First-principles data

Crystal & Symmetry & Case & measured & Method & Remark & Result \\
\hline
cubic ZnPdAuMg & #216 & - & - & r2SCAN-L & - & calculated band gap 0.00 eV \\
orthorhombic Y$_{4}$BSeS$_{2}$ & #65 & - & - & PET-MAD-S 1.6 (machine-learned potential) & - & volume 21.8 Å³ per atom \\
tetragonal Sn$_{4}$PdIr$_{3}$Ca$_{2}$ & #115 & - & - & DFT (r2SCAN) & - & width of hyperbolic range 0.00 eV; mean interband ε2 from 800 to 2500 nm 46 \\
monoclinic BaB$_{2}$Se$_{4}$ & #9 & H at an interstitial site (H$_{\mathrm{i}}$), defect formation energy minimized over growth conditions & - & r2SCAN+rVV10 with HSE06 band edges & further charges may be stable & formation energy with Fermi level at valence band top (charge +1) 0.44 eV; formation energy with Fermi level at valence band top (charge -1) 2.47 eV \\
orthorhombic ZnAgPS$_{4}$ & #33 & vacant S site (VS), Wyckoff position 4a (0.17, 0.95, 0.85) & - & r2SCAN with HSE06 band edges & further charges may be stable & transition level above valence band (+2/+1) 0.59 eV; transition level below conduction band (+2/+1) 2.80 eV; transition level above valence band (+1/0) 0.84 eV; transition level below conduction band (+1/0) 2.56 eV \\
orthorhombic Fe$_{2}$CaAsN & #63 & - & - & r2SCAN+SOC & - & magnetic anisotropy constant 2.15 MJ/m³; magnetic anisotropy energy 0.48 meV per magnetic atom \\
single-layer bismuth selenide/titanium(10$\bar{1}$0) interface & - & - & - & r2SCAN+rVV10 with HSE06 band edges & the sheet didn't stay whole; this method failed a lab check: a barrier's change between two contacts, against spectra & hole barrier 1.26 eV \\
orthorhombic AlZn$_{5}$Pt$_{6}$ & #71 & - & - & DFT (r2SCAN) & - & shear modulus 78.2 GPa; Young's modulus 207 GPa; Poisson ratio 0.33; density 14.9 g/cm³; hydrostatic bulk modulus 199 GPa; universal anisotropy index 0.38 \\
L21 AlRu$_{2}$Nb & - & - & volume 14.43 Å³/atom (diffraction) & DFT (r2SCAN) & - & volume 14.6 Å³ per atom \\
rhombohedral GaInAg$_{6}$ & #148 & - & - & DFT (r2SCAN) & - & interband ε2 (3 eV) 7.3; interband ε2 (5 eV) 3.3 \\
monoclinic TcRbCsO$_{4}$ & #11 & - & - & hybrid DFT (HSE06) & - & calculated least direct gap 1.85 eV \\
monoclinic ZrTlKS$_{3}$ & #11 & - & - & r2SCAN+rVV10 & - & mean Bader basin volume (K) 20.6 Å³; mean Bader basin volume (Tl) 28.0 Å³; mean Bader basin volume (Zr) 12.8 Å³; mean Bader basin volume (S) 29.6 Å³ \\
In2Ge3 & P-3 & no spin & - & DFT (r2SCAN) & - & energy of formation 0.06 eV per atom \\
GeSb2Se4 & R3m & - & - & r2SCAN+SOC & The undoped crystal's own electrons and holes change the coefficient by 10 μV/K or more up to 10¹⁹ per cm³ at 300 K, up to 10²⁰ at 600 K and up to 10²⁰ at 900 K, and the second set's often at heavier doping and lower temperature too. Those values, of which some even have their sign reversed, hang on the gap, and on giving electrons and holes the same relaxation time. r2SCAN usually makes a gap too narrow. HSE06 gives these bands a gap of 0.08 eV & undoped Seebeck coefficient with scattering by density of states (300 K) -50 μV/K; undoped Seebeck coefficient with scattering by density of states (600 K) -20 μV/K; undoped Seebeck coefficient with scattering by density of states (900 K) -13 μV/K \\
CsKTlSb & Amm2 & - & - & r2SCAN+rVV10 & - & quadrupole coupling size (Sb) 102 MHz; highest NQR line (Sb) 30.6 MHz \\
tetragonal CuRh$_{2}$Ta & #123 & - & - & DFT (r2SCAN) & - & absorption of a small sphere in water (400 to 700 nm) 6.1 μm²/μm³; absorption of a small sphere in water (700 to 1350 nm) 2.1 μm²/μm³ \\
orthorhombic BaS$_{6}$ & #61 & neutral vacant Ba site (VBa), in the barium-rich limit & - & r2SCAN+rVV10 & - & change of net moment 0.0 μB \\
tetragonal CdMgGeCl$_{6}$ & #102 & - & - & r2SCAN+rVV10 & - & energy above hull 55 meV/atom; cohesive energy 3.16 eV/atom; density 3.22 g/cm³ \\
HfTi3N & Pmn21 & - & - & DFT (r2SCAN) & - & bulk modulus 143 GPa \\
rhombohedral TmTlTe$_{2}$ & #166 & - & - & r2SCAN and r2SCAN+rVV10 & - & electronic permittivity 8.95; ionic permittivity 11.4; refractive index 2.99; birefringence 0.118; reflectance below the gap 0.249; electronic polarisability 23.0 Å³ per formula unit \\
palladium(001)/diplatinum silicide (112) interface & - & - & - & r2SCAN+rVV10 & - & work of separation 3.66 J/m²; work of adhesion (at most twice the metal's surface energy) 3.66 J/m²; contact angle 42 degrees; spacing 1.90 Å \\
tetragonal Sn$_{4}$RhCo & #140 & - & - & DFT (r2SCAN) & - & resistivity times mean free path along worst axis 35.2 ×10⁻¹⁶ Ω m² \\
Si2Te3 & P-31m & at 600 K & - & r2SCAN+rVV10 & - & lattice thermal conductivity (a) 2.3 W/(m K); lattice thermal conductivity (b) 2.3 W/(m K); lattice thermal conductivity (c) 0.53 W/(m K) \\
rhombohedral AcCsO$_{2}$ & #166 & - & - & DFT (r2SCAN) & - & field gradient Vzz (Cs) -16.1 ×10²¹ V/m²; field gradient's asymmetry (Cs) 0.00; quadrupole coupling size (Cs) 1.34 MHz; highest NQR line (Cs) 0.286 MHz; field gradient Vzz (Ac) 46.7 ×10²¹ V/m²; field gradient's asymmetry (Ac) 0.00 \\